Laboratory data

Task: give the experimental result for ScH11Br2O6 (P-1, Z = 2, 293 K, diffraction).
Answer: conventional cell volume 468.3 Å³, or 11.71 Å³ per atom

Q: What conventional cell volume has been measured for BaI2 (anti-Fe2P type, P-62m, Z = 3, powder, high-pressure form)?
A: 374.8 Å³, or 41.65 Å³ per atom.

Q: What conventional cell volume has been measured for C2H4O (I4, 56 atoms per cell, 150 K, diffraction)?
A: 451.4 Å³, or 8.06 Å³ per atom.

Q: What conventional cell volume has been measured for PbF2 (β, fluorite, Fm-3m, 12 atoms per cell)?
A: 209.6 Å³, or 17.47 Å³ per atom.

Q: What conventional cell volume has been measured for BaTm2Te4 (Pnma, 28 atoms per cell, diffraction)?
A: 956.4 Å³, or 34.16 Å³ per atom.

Q: What conventional cell volume has been measured for Mn2Ga5 (P4/mbm, Z = 2, 293 K, diffraction)?
A: 212.6 Å³, or 15.19 Å³ per atom.

Task: give the experimental result for BaZn2B2O6 (P212121, Z = 4, diffraction).
Answer: conventional cell volume 555.8 Å³, or 12.63 Å³ per atom

Task: give the experimental result for PrSn3 (Pm-3m, 4 atoms per cell, 293 K, X-ray diffraction).
Answer: conventional cell volume 104.9 Å³, or 26.22 Å³ per atom

Q: What conventional cell volume has been measured for LaN (NaCl type, Fm-3m, 8 atoms per cell)?
A: 149 Å³, or 18.63 Å³ per atom.

Q: What conventional cell volume has been measured for CeTe (rock-salt, Fm-3m, Z = 4)?
A: 256 Å³, or 32.01 Å³ per atom.

Q: What conventional cell volume has been measured for Ag2O (C3 (cuprite type), Pn-3m, 6 atoms per cell, diffraction)?
A: 106.5 Å³, or 17.75 Å³ per atom.

Task: give the experimental result for Na3NpH2O6 (Fdd2, Z = 8, 100 K, diffraction).
Answer: conventional cell volume 1220 Å³, or 12.71 Å³ per atom